hybrid DFT (HSE06) run on In3GaP4 (P-43m) finished: calculated E_g = 1.64 eV [experimental value: In0.75Ga0.25P (P63mc): band gap 1.6 eV (nanostructure, 10 K, photoluminescence assigned to band-to-band emission)]